crystal & space group & theory & average volume per atom [Å³/atom] & measured \\
\hline
orthorhombic BaSnO3 & Pnma, No. 62 & r2SCAN & 18.3 & BaSnO3 (Pm-3m): volume 13.87 Å³/atom (diffraction) \\
hexagonal Hf3Pt2CoAl3 & P-62m, No. 189 & r2SCAN & 16.7 & - \\